Simulation summary

Nb1 Se1 Ta1 (space group P4/nmm, no. 129) by optB86b-vdW → atomic volume 18.7 Å³/atom
greenockite (CdS) by Stillinger-Weber (force field) → atomic volume 24.8 Å³/atom; vs experiment: volume 25.12 Å³/atom (diffraction)
Mg1 Na6 S3 Se1 (space group Cmc2<sub>1</sub>, no. 36) by r²SCAN → atomic volume 22.9 Å³/atom
orthorhombic SiS<sub>2</sub> by r2SCAN+D3 → ρ 2.10 g/cm³, energy relative to the most stable decomposition products 6 meV atom⁻¹; vs experiment: density 2020 kg/m³ (298 K)
Mo1 Na1 O6 Ti2 (space group Cm, no. 8) by r2SCAN+U → ρ 3.78 g/cm³, energy relative to the most stable decomposition products 82 meV atom⁻¹
ordered AlP<sub>0.25</sub>As<sub>0.75</sub> (space group I-42m, no. 121) by r2SCAN+D3(BJ) → electron effective mass m* 0.31 m₀
Mo2 Ru1 W1 (space group Fm-3m, no. 225) by PET-OMAD-S (machine-learned potential) → atomic volume 15.0 Å³/atom
rhombohedral WS<sub>2</sub>, 2D sheet, 1L by SevenNet-0+D3(BJ) (machine-learned potential) → cleaving energy 0.53 J m-2
As1 Mo2 N1 (space group P-6m2, no. 187) by PBEsol → ρ 9.245 g/cm³, average nearest-neighbor distance 2.280 Å, unit-cell edge length a 3.014 Å, unit cell dimension c 6.411 Å, avg. NN distance at the N site (6 neighbors) 2.186 Å
B1 MgS, uniaxial [001] strain of +3%, laterally clamped by GW (G0W0 from PBE) → calculated minimum direct band gap 4.900 eV
Ca2 I6 In1 Rb1 (space group P2<sub>1</sub>/m, no. 11) by r2SCAN+rVV10 → atomic volume 39.7 Å³/atom
Mn1 S2 Zn1 (space group Cm, no. 8), under biaxial strain of -2% in the (010) plane by PET-OMat-S (machine-learned potential) → E<sub>strain</sub> 5.590 meV atom⁻¹, ⟨σ<sub>∥</sub>⟩ (tension positive) -2.133 GPa